Simulation summary

## CsGaTe₂ [I4̄2d]
r2SCAN meta-GGA results
average volume per atom: 40.1 Å3/atom
measured: CsGaTe2 (C2/c): volume 38.40 Å³/atom (diffraction)

## Sr3CaO12 [C2], +3.6% shear strain between [010] and [001]
GGA-PBEsol results
calculated bandgap: 2.30 eV

## MgN₆Zr₅ [C2/m]
r2SCAN meta-GGA results
net magnetization: 0.00 μ_B/atom

## LiMgNaTe₂ [P3m1]
TASK results
calculated bandgap: 4.04 eV

## Ag₂F₃Rb [Pmmn]
r2SCAN meta-GGA results
Vzz(Rb): 1.15 ×10²¹ V/m²
rubidium electric field gradient (EFG) asymmetry parameter: 0.27
Rb quadrupolar coupling constant CQ (absolute value): 3.71 MHz
Rb NQR frequency ν_NQR (highest line): 1.88 MHz
Vzz(Ag): 9.70 ×10²¹ V/m²
silver electric field gradient (EFG) asymmetry parameter: 0.21

## monoclinic AsGe [C2/m], p-type carriers
r²SCAN + spin-orbit coupling results
remark: The undoped crystal's own electrons and holes change the coefficient by 10 μV/K or more up to 10¹⁹ per cm³ at 900 K, and the second set's often at heavier doping and lower temperature too. Those values hang on the gap, and on giving electrons and holes the same relaxation time. r2SCAN usually makes a gap too narrow. HSE06 gives these bands a gap of 0.93 eV
peak relaxation-time-normalized power factor at room temperature: 8.7 ×10¹⁰ W/(m K² s)
peak relaxation-time-normalized power factor at 600 K: 17 ×10¹⁰ W/(m K² s)
peak relaxation-time-normalized power factor at 900 K: 25 ×10¹⁰ W/(m K² s)

## AgCaGeNi [P4/nmm]
r2SCAN meta-GGA results
unscreened plasma frequency: 4.60 eV
√⟨v_F²⟩: 5.01 ×10⁵ m/s
ρ0λ product: 12.6 ×10⁻¹⁶ Ω m²
lowest plasma frequency ωp: 3.68 eV
maximum plasma energy ħω_p: 5.00 eV
resistivity scaling figure of merit ρλ for the best axis: 10.6 ×10⁻¹⁶ Ω m²

## Mg5Hf3 [I4/mmm]
MACE-MPA-0 (machine-learned potential) results
G_VRH: 31.00 GPa
VRH-averaged elastic modulus E: 80.09 GPa
C11: 78.79 GPa
C12: 62.50 GPa
C13: 52.55 GPa
C33: 84.81 GPa

## CaNb₂Ru₃ [P4/mmm]
r2SCAN meta-GGA results
ε2^inter(3 eV): 22
ε2^inter(5 eV): 14

## O₄RuSr [I4₁/a]
r2SCAN meta-GGA results
electron effective mass for density of states calculations: 5.5 m_0
effective density of states in the conduction band at room temperature: 3.3e+20 cm^-3
E(next same-spin CB) − E(lowest CB): 0.00 eV
effective hole mass: 8.9 m_0
density of states effective mass of holes: 10 m_0
hole effective density of states (Nv) at room temperature: 8.4e+20 cm^-3

## TbAsO₄(100)/Sb₂Te₃(0001) stack
r²SCAN+rVV10 with HSE06 band edges results
remark: 4f levels left out
valence band offset Ev(TbAsO₄) − Ev(Sb₂Te₃): -3.95 eV
conduction band offset Ec(TbAsO₄) − Ec(Sb₂Te₃): 1.84 eV

## CeF₆Fr₂K [Fm3̄m]
r²SCAN+U results
ΔE_hull: 0.0 meV/atom
ρ: 5.36 g/cm3

## Au₁₂BaGa₆ [R3̄m]
r2SCAN meta-GGA results
reflectance at 450 nm: 66 %
reflectance at 550 nm: 72 %
reflectance at 633 nm: 75 %
reflectance at 650 nm: 75 %

## CuFeO₆Ru₂ [C2/m]
r²SCAN+U results
net magnetization: 0.00 μ_B/atom

## IS₈Ta₂ [I422]
r²SCAN+rVV10 results
partial DOS of Ta 5d states at EF per eV and Ta atom: 0.19
partial DOS of S 3p states at EF per eV and S atom: 0.034
partial DOS of I 5p states at EF per eV and I atom: 0.10

## S₄Sc₆Zn [Cmcm]
r2SCAN meta-GGA results
elastic shear modulus: 53.0 GPa
elastic modulus (E): 134 GPa
Poisson ratio: 0.26
ρ: 3.71 g/cm3
bulk modulus B: 93.7 GPa
universal elastic anisotropy (AU): 0.46

## LiN₃ [C2/m]
AM05 results
average volume per atom: 11.2 Å3/atom

## Al₅CuSc [P4/mmm]
r2SCAN meta-GGA results
scandium 3d occupation number per atom: 2.2
occupied Sc 3d band centre relative to EF: -2.36 eV
copper 3d occupation number per atom: 9.7
occupied Cu 3d band centre relative to EF: -4.84 eV
aluminum 3p occupation number per atom: 2.2
occupied Al 3p band centre relative to EF: -3.97 eV

## CsRbPb2Sb2 [P3m1]
r²SCAN+rVV10 results
Vzz(Cs): -6.42 ×10²¹ V/m²
cesium electric field gradient (EFG) asymmetry parameter: 0.00
Cs quadrupolar coupling constant CQ (absolute value): 0.533 MHz
Cs NQR frequency ν_NQR (highest line): 0.114 MHz
Vzz(Rb): -1.82 ×10²¹ V/m²
rubidium electric field gradient (EFG) asymmetry parameter: 0.00

## P₄Pd₄Ti₅ [I4/m]
r2SCAN meta-GGA results
bulk modulus: 176 GPa

## ordered Sc₃Sn₀.₅Ge₀.₅Se₂ [C2/m], on the lattice of Sc6SnGeS4
HSE06 hybrid DFT results
N(E) within ~0.4 eV of EF: 0.341 states/eV per atom

## BaOSb₂Sc₂ [P4/mmm]
r2SCAN meta-GGA results
total e–ph coupling constant: 0.16
relative contribution of the three lowest phonon branches to λ: 7 %
superconducting critical temperature Tc: 0.00 K
Tc^aniso: 0.00 K
electronic specific heat coefficient γ including electron-phonon enhancement: 2.3 mJ/(K² mol of formula units)
Fermi-level density of states g(EF) summed over spin: 0.14 per eV per atom

## As₂In₅NP₂ [R3m], at 3 GPa
r2SCAN meta-GGA results
wavenumber of the lowest-lying optical phonon at the Brillouin zone centre (negative if imaginary): 30.53 cm⁻¹

## Ibam SiSe2(110) on Cmcm Sr3Sn2O7(100)
r²SCAN+rVV10 results
work per unit area to separate the interface into two free surfaces: 0.246 J/m^2
shortest interatomic distance across the interface: 3.09 Å
interface dipole potential: 0.243 eV

## RbSnSbSe3 [P21/m]
r²SCAN+rVV10 results
average volume per atom: 32.2 Å3/atom

## Lu₂O₅Si [P2₁/c]
r2SCAN meta-GGA results
elastic shear modulus: 56.9 GPa
elastic modulus (E): 148 GPa
Poisson ratio: 0.30
ρ: 7.83 g/cm3
bulk modulus B: 105 GPa
universal elastic anisotropy (AU): 3.3
measured: Lu2O5Si (C2/c): shear modulus 71 GPa (polycrystal, 295 K, impulse excitation), Young's modulus 176 GPa (polycrystal, 295 K, impulse excitation), Poisson's ratio 0.24 (polycrystal, 295 K, impulse excitation), density 7.4 g/cm³ (298 K, Ce-activated), bulk modulus 113 GPa (polycrystal, 295 K, impulse excitation)

## Al₂Ga₄PSb₅ [P3m1]
SevenNet-0 (machine-learned potential) results
wavenumber of the lowest-lying optical phonon at the Brillouin zone centre (negative if imaginary): 26.88 cm⁻¹

## MgPd(110)/Ti₂AlC(0001) stack
r²SCAN+rVV10 results
work per unit area to separate the interface into two free surfaces: 3.38 J/m^2
shortest interatomic distance across the interface: 2.52 Å
contact potential difference V_CPD: -0.51 eV

## InAs [P42/mnm]
r²SCAN+rVV10 results
me* (∥ ab): 0.028 m_0
electron effective mass along [001]: 0.029 m_0
measured: InAs (phase not stated): electron mass 0.024 m_e (110 K, band-edge, magnetophonon resonance), electron mass 0.024 m_e (4.2 K)

## Mg₃O₆Te [R3̄], substitutional Al impurity at the Mg site (AlMg), in the growth that favours it most
r²SCAN with HSE06 band edges results
remark: further charges may be stable
defect formation energy at the valence band maximum (q = +1): -1.92 eV
defect formation energy at the valence band maximum (q = -1): 7.09 eV

## AgGdSeSrTe₂ [Cmcm]
r²SCAN+rVV10 results
net magnetization: 0.00 μ_B/atom

## MgPt₂ [Fd3̄m], (100)-oriented surface
r2SCAN meta-GGA results
electron work function: 4.53 eV